Crystal, Symmetry, System, Theory, Remark, Result, expt.
NaRhTe2, P-3m1, -, r2SCAN+rVV10, -, minimum Rh–Te interatomic distance 2.68 Å; minimum Na–Te interatomic distance 3.18 Å, -
Na3Mg(CO3)2Cl, Fd-3, at 300 K, DFT-r2SCAN, -, v_median of heat-carrying phonons 2.9 km s⁻¹; median lifetime of heat-carrying phonons 3.5 ps, -
C8H18N2O4, C2/m, -, r2SCAN+rVV10, -, atomic volume 8 Å^3/atom, "volume = 8.38 Å³/atom (298 K, diffraction)"
Ba2Ag2Se3, C2/m, -, DFT-HSE06, -, optical dielectric constant 6.17; refractive index 2.48; birefringence δ 0.083; sub-bandgap reflectance 0.181; optical polarizability 29.6 Å³ per formula unit, -
La2Ni3SnGe4, P-4m2, -, DFT-r2SCAN, -, resistivity–mean free path product along the worst axis 55.4 ×10⁻¹⁶ Ω m², -
W2RuPt, P4/mmm, -, DFT-PBEsol, -, lowest zone-centre optic mode frequency (negative when imaginary) 120.7 1/cm; ρ_ph(300 K) in the ab plane 11.11 micro-ohm cm; phonon-limited resistivity along the c axis at room temperature 12.00 micro-ohm cm; electron-phonon interaction constant lambda 0.429; mean free path l_e of conduction electrons at room temperature 9.232 nm, -
ZrZnIn, Amm2, -, DFT-r2SCAN, "metallic, and in good metals electrons carry most of the heat", "B/G ratio 1.68; compressional wave velocity 4.78 km s⁻¹; v_t 2.75 km s⁻¹; Debye-averaged speed of sound 3.06 km s⁻¹; θ_D 337 K; κ_ph,min 0.79 W/m-K", -
trigonal CaI2 (0001)/tetragonal Ca4As2O (101), -, -, r2SCAN+rVV10, -, work per unit area to separate the interface into two free surfaces 0.410 J m-2; minimum interfacial distance 2.87 Å; interface dipole barrier 0.817 eV, -